DFT results

CsSb (P212121) by r2SCAN+rVV10 -> heat of formation -0.6 eV/atom
Ba2AsTe4 (P21/m) by r2SCAN+rVV10 -> calculated bandgap energy 0.0 eV
Ta2Ni3Ga (P63/mmc) by r²SCAN -> volume per atom 13 Å³ per atom
Mn2HfSe6 (C2/m), at T = 600 K by r2SCAN+rVV10 -> 50% quantile of the κ_L-weighted phonon frequency distribution 41 cm⁻¹, 90% quantile of the κ_L-weighted phonon frequency distribution 99 cm⁻¹
Ba3TeS2 (P-3m1) by r2SCAN and r2SCAN+rVV10 -> high-frequency relative permittivity 4.84, lattice contribution to the static dielectric constant 7.65, refractive index n 2.20, n_max − n_min 0.017, reflectivity below the band gap 0.141, high-frequency polarizability α_∞ 28.8 Å³ per formula unit
NbOBr2 (C2) by r2SCAN+rVV10 -> one-dimensional r.m.s. amplitude of vibration of niobium atoms at 0 K 0.036 Å, one-dimensional r.m.s. amplitude of vibration of oxygen atoms at 0 K 0.064 Å, one-dimensional r.m.s. amplitude of vibration of bromine atoms at 0 K 0.046 Å
Ba4Cu2Sc2O9 (Fmmm) by HSE -> high-frequency relative permittivity 4.31, refractive index n 2.08, n_max − n_min 0.184, reflectivity below the band gap 0.122, high-frequency polarizability α_∞ 34.1 Å³ per formula unit
Ra3HgNb2O9 (P-3m1) by r²SCAN -> calculated min. direct gap 3.39 eV, calculated band gap with SOC 3.21 eV
Zn3BeS4 (R3m) by a calculation of effective masses (r2SCAN on HSE06's structure, without spin-orbit coupling) -> splitting between the top two valence bands at the VBM 0.00 eV
MnTi2Se4 (C2/m) by r²SCAN -> magnetic moment 0.4 μB per atom
In2CrTe4 (P-3m1) by r2SCAN+rVV10 -> logarithmic volume derivative of the magnetic moment 0.27, incompressibility K 28.0 GPa
Tl3AgMn2Cl8 (P-3m1) by r2SCAN+U+rVV10 -> minimum manganese–chlorine bond distance d_min 2.30 Å, minimum silver–chlorine bond distance d_min 2.68 Å, minimum thallium–chlorine bond distance d_min 2.95 Å
epsilon-Ti2N (P42/mnm) by SG4 -> volume per atom 12 Å³ per atom [experiment: volume = 12.37 Å³/atom (diffraction)]
MnGe (P213), +1.5% uniaxial strain along [001] by GGA-PBEsol -> calculated density 8.196 g cm⁻³, average nearest-neighbor distance ⟨d_NN⟩ 2.390 Å, smallest first-neighbour distance of germanium 2.390 Å, longest center-to-vertex distance in the Ge coordination polyhedron 2.923 Å, average transverse strain -0.333 %
Co7PdNi2 (P3m1) by EAM (force field) -> Hill-averaged shear modulus G_H 60.78 GPa, aggregate Young's modulus Y (VRH) 163.7 GPa, elastic constant C11 263.5 GPa, elastic constant C12 154.6 GPa, elastic constant C13 115.4 GPa, elastic constant C33 299.6 GPa
YbFeGe (C2/m) by r²SCAN -> unsigned on-site spin magnetic moment (Fe, w/ SOC) 2.77 Bohr magnetons
BaPd2Ga2 (C2/c) by r²SCAN -> elastic stiffness constant C44 22.8 GPa, elastic stiffness constant C55 15.7 GPa, elastic stiffness constant C66 14.8 GPa, elastic stiffness constant C15 0.7 GPa, elastic stiffness constant C25 2.2 GPa, elastic stiffness constant C35 1.2 GPa
CsTaWO6 (Ima2) by r²SCAN -> heat of formation -2.7 eV/atom
PdGeSe4 (P2/m) by r2SCAN+rVV10 -> elastic stiffness constant C44 8.1 GPa, elastic stiffness constant C55 9.4 GPa, elastic stiffness constant C66 51.7 GPa, elastic stiffness constant C15 2.3 GPa, elastic stiffness constant C25 -4.6 GPa, elastic stiffness constant C35 0.1 GPa
CaPd2PtB (P4/mmm) by r²SCAN -> CIELAB lightness 80, CIE a* -1, CIELAB yellow-blue coordinate b* 6, colour coordinate C* (CIELAB) 6
ScGaO3 (C2/m) by HSE -> calculated bandgap energy 5.3 eV
NaYGeO4 (1 0 1) (Pnma), top layer a half layer of Na, then 3 O, from the bulk band edges by HSE -> surface electron affinity (EA) 0.8 eV
YHf4N6 (Cmcm) by r²SCAN -> λ_dip (reflectance) 660 nm, reflectance at the dip 10 %
CoPd3 (1 1 1) (Pm-3m) by r²SCAN (remark: on (111), next to Co and Pd) -> E_ads(dissociated H2O, adjacent fragments, r2SCAN) -0.43 eV